First-principles data

Crystal  Symmetry  Method  Lattice thermal conductivity along a at 300 K by the Boltzmann equation in r2SCAN [W/(m K)]  Lattice thermal conductivity along b at 300 K by the Boltzmann equation in r2SCAN [W/(m K)]  Lattice thermal conductivity along c at 300 K by the Boltzmann equation in r2SCAN [W/(m K)]  Free path beyond which half of the heat is carried at 300 K by the Boltzmann equation in r2SCAN [nm]  Mean lattice thermal conductivity with one isotope of each element at 300 K by the Boltzmann equation in r2SCAN [W/(m K)]  Share of the heat-carrying phonons' scattering that is by four-phonon collisions at 300 K by the Boltzmann equation in r2SCAN [%]  expt.
2H-MoSe2  P63/mmc, No. 194  r2SCAN+rVV10  49.22  49.22  3.13  121.9  37.17  1.9  thermal conductivity = 30 W/(m K) (in the basal plane, 295 K, frequency-domain magneto-optical Kerr effect), thermal conductivity = 2.5 W/(m K) (along c, 295 K, time-domain thermoreflectance)